Computed values

formula  symmetry  system  theory  remark  result  lab value
PbAc2I2  R-3m  -  DFT-HSE06  -  calculated direct gap E$_{g}$^dir 0.87 eV; calculated band gap with SOC 0.37 eV; calculated minimum vertical band gap in the presence of SOC 0.72 eV  -
PbUS$_{3}$  Pnma  -  r2SCAN+rVV10  -  Pb 6s orbital occupancy per atom 1.9; E$_{F}$-referenced center of mass of the occupied Pb 6s partial DOS -7.87 eV; Pb 6p orbital occupancy per atom 1.5; U 6d orbital occupancy per atom 2.3; U 5f orbital occupancy per atom 2.9; E$_{F}$-referenced center of mass of the occupied U 5f partial DOS -1.26 eV  -
TaBO$_{4}$  I4$_{1}$/a  -  DFT-r2SCAN  -  atomic volume 8 Å³/atom  TaBO4 (I41/amd): volume = 8.82 Å³/atom (diffraction)
Rh3SnTe5  P2/m  -  DFT-r2SCAN  -  DOS at the Fermi level 0.37 per eV per atom  -
Zr$_{4}$CuSe$_{4}$S$_{4}$  I$\bar{4}$m2  O substitutional on S ($\mathrm{O_{S}}$), 1 in 8  DFT-HSE06  -  density of states N(E) averaged over approximately E$_{F}$ ± 0.4 eV 0.271 states/eV per atom  -
orthorhombic CaZrO$_{3}$  Pnma  at 8 GPa  evGW0@r2SCAN  -  calculated band gap 6.2 eV  -
SmPO$_{4}$  P2$_{1}$/c  -  r2SCAN+D4  -  cell parameter a 6.334 Å; unit-cell parameter b 6.878 Å; cell parameter along the c axis 8.030 Å; lattice angle β 126.17 °  b = 6.89 Å (powder X-ray diffraction, on the paper's own axes)
Bi2In2S5O  P1  -  MACE-MPA-0 (machine-learned potential)  -  formation energy from the elements -0.6 eV atom⁻¹  -
La2Ag12Al5  R-3m  -  DFT-r2SCAN  -  intensity reflection coefficient at 450 nm 54 %; intensity reflection coefficient at 550 nm 61 %; intensity reflection coefficient at 633 nm 64 %; intensity reflection coefficient at 650 nm 65 %  -
NiSi$_{2}$  Fm$\bar{3}$m  -  RPA@r2SCAN  -  formation energy from the elements -0.2 eV atom⁻¹  formation enthalpy = -20.7 kcal/mol (CaF2 type)
In$_{3}$Te$_{2}$Se$_{2}$  R$\bar{3}$m  start: r²SCAN  G0W0@r2SCAN  -  τ$_{e}$ at 2 eV (G₀W₀) 4.5 fs; inelastic mean free path of electrons at 2 eV from one-shot GW 1.8 nm; hot-hole lifetime at 2 eV (G0W0) 7.6 fs; inelastic mean free path (IMFP) of 2 eV holes from G₀W₀ 3.4 nm; inelastic mean free path of electrons at 5 eV from one-shot GW 1.4 nm  -
Cs2Ge2SiO7  C2/c  -  r2SCAN+rVV10  -  formation energy from the elements -2.2 eV atom⁻¹  -
NbZrTa$_{2}$Si$_{2}$  Fmm2  on the lattice of HfZrTa2Si2  DFT-HSE06  -  calculated band gap 0.0 eV  -
amorphous B1O1.09N0.27 on 4H-SiC  -  -  r2SCAN with hybrid band edges  a learned potential made the glass; this method failed a lab check: barrier for electrons  CBO (B$_{1}$O$_{1.09}$N$_{0.27}$ relative to 4H-SiC) 2.965 eV  -
Sr$_{2}$(NO$_{3}$)(OH)$_{3}$  P$\bar{6}$2m  La substitutional on Sr ($\mathrm{La_{Sr}}$)  DFT-HSE06  further charges may be stable  (1+/0) thermodynamic transition level above the valence band edge 4.02 eV; (1+/0) thermodynamic transition level below the conduction band edge 0.72 eV  -
Pd$_{2}$AuIn  Pmma  -  DFT-r2SCAN  -  distance between the nearest palladium and indium atoms 2.72 Å; distance between the nearest palladium and gold atoms 2.81 Å  -
COS  R3m  -  r2SCAN+rVV10  -  electron eff. mass (ab plane) 4.0 m₀; electron mass parallel to the c-axis 1.4 m₀  -
FeInGa$_{2}$  P2$_{1}$/c  -  r2SCAN+rVV10  -  density 7.56 g/cm^3; energy above the lowest-energy combination of other phases 73 meV per atom; cohesive energy of the solid 3.42 eV atom⁻¹  -
monolayer WSe$_{2}$ on a TaS$_{2}$ electrode  -  -  r2SCAN+rVV10 with HSE06 band edges  this method failed a lab check: a barrier's change between two contacts, against spectra  E$_{c}$ − E$_{F}$ at the interface 1.908 eV; E$_{F}$ − E$_{v}$ at the interface -0.159 eV  -
C$_{2}$H$_{9}$FeNO$_{7}$P$_{2}$  P$\bar{1}$  -  r2SCAN+U+rVV10  -  ∂E$_{g}$/∂p -29.8 meV/GPa; calculated slope of E$_{g}$ versus the natural logarithm of volume 1.02 eV; calculated V(∂E$_{g}$^dir/∂V) 0.99 eV; volume scaling exponent of the magnetic moment 0.00; bulk modulus (K) 34.1 GPa  -
MoSe$_{2}$  P4$_{2}$/mnm  -  DFT-PBEsol  -  atomic volume 21 Å³/atom  -
YNi$_{4}$Cu$_{8}$(0 0 1) slab  I4/mmm  no spin  DFT-r2SCAN  -  surface energy γ 1.8 J/m^2  -
Na$_{2}$Li(NH$_{2}$)$_{3}$  P4$_{2}$/m  vanadium substitutional on Li  r2SCAN with HSE06 band edges  further charges may be stable  (3+/2+) thermodynamic transition level above the valence band edge 0.76 eV; (3+/2+) thermodynamic transition level below the conduction band edge 3.23 eV; (2+/1+) thermodynamic transition level above the valence band edge 2.65 eV; (2+/1+) thermodynamic transition level below the conduction band edge 1.33 eV; (1+/0) thermodynamic transition level above the valence band edge 3.79 eV  -
(Ba$_{x}$Sr$_{1-x}$)$_{2}$CuO$_{3}$ (x = 0.25)  Immm  substitutionally disordered alloy  DFT-r2SCAN  -  formation energy from the elements -2.3 eV atom⁻¹  -
C12H14Cu3N16O6  P-1  -  r2SCAN+rVV10  -  bulk modulus 17 GPa  -
SrPd2Ge  Pnma  -  DFT-r2SCAN  -  CIE L* 75; a* -3; colour coordinate b* 2; chroma (C*$_{ab}$) 4  -
Ca2Ag3Al5  P-4m2  -  DFT-r2SCAN  -  worst-axis resistivity scaling figure of merit ρ$_{0}$ × λ 20.5 ×10⁻¹⁶ Ω m²  -
Ru$_{2}$NbIn  P4/mmm  -  DFT-r2SCAN  -  real part of the dielectric constant at a wavelength of 633 nm 25; imaginary part of the dielectric constant at a wavelength of 633 nm 33  -
BaZrPI  R3m  -  MACE-MPA-0 (machine-learned potential)  -  atomic volume 30 Å³/atom  -
Y2AuZn16  R3m  -  DFT-r2SCAN  -  shear modulus of elasticity 56.0 GPa; E 141 GPa; Poisson ratio 0.26; density 7.95 g/cm^3; bulk modulus (K) 98.3 GPa; Ranganathan–Ostoja-Starzewski anisotropy index 0.06  -
V$_{2}$OF$_{5}$  P1  -  r2SCAN+U  -  V 3d orbital occupancy per atom 2.9; barycentre of the filled part of the V 3d band referenced to the valence band edge E$_{v}$ -3.09 eV; O 2p orbital occupancy per atom 4.6; barycentre of the filled part of the O 2p band referenced to the valence band edge E$_{v}$ -3.83 eV; F 2p orbital occupancy per atom 5.6; barycentre of the filled part of the F 2p band referenced to the valence band edge E$_{v}$ -4.94 eV  -
Ba$_{2}$HBr$_{2}$F  P$\bar{4}$m2  at 600 K  r2SCAN+rVV10  -  κ$_{L}$,a 1.6 W m-1 K-1; lattice thermal conductivity along the b axis 1.6 W m-1 K-1; lattice thermal conductivity κ$_{l}$ in the c direction 1.1 W m-1 K-1  -